DFT results

formula; symmetry; system; functional; electronic heat capacity coefficient γ [mJ/(mol K²)]; experimental value
MnMoP2; P6_3/mmc; -; PBEsol+DMFT; 31.224; -
Co6GeNi; P-6m2; +1.5% biaxial strain in the (0001) plane, other dimensions held; PBEsol+DMFT; 102.56; -
MoIrSi; P-62m; -; PBEsol+DMFT; 7.839; -
RhZn2Al6; P-62m; -; PBEsol+DMFT; 6.336; -
RhSb; P2_13; -; PBEsol+DMFT; 1.532; -
HfZrCo2Cd; C2; -; PBEsol+DMFT; 13.035; -
NiSe2; Pbca; -; PBEsol+DMFT; 7.125; NiSe2 (Pa-3): Sommerfeld coefficient = 8.49 mJ/(mol K²) (by heat capacity)
CoGaMoRh; P4/mmm; 2 + 2 superlattice; PBEsol+DMFT; 17.436; -
HfCoSi; Pnma; +3.6% shear strain between [001] and [100]; PBEsol+DMFT; 6.126; -
Ir3Pd; Pmmn; on the lattice of Co3Pd; PBEsol+DMFT; 11.376; -
CoMoNb2; Fm-3m; -; PBEsol+DMFT; 18.356; -
Cu2OTi3(001) surface; P4_132; 5.0 Å film; PBEsol+DMFT; 17.124; -
Pt2RhTa3; P4/mmm; -; PBEsol+DMFT; 9.738; -
A15 IrTi3; -; -; PBEsol+DMFT; 18.916; Sommerfeld coefficient = 22.48 mJ/(mol K²) (from the heat capacity, on a polycrystal)
Ag4AlTi; Cmmm; -; PBEsol+DMFT; 8.070; -
La2Pd2Au3; C2/m; -1.5% biaxial strain in the (010) plane; PBEsol+DMFT; 7.028; -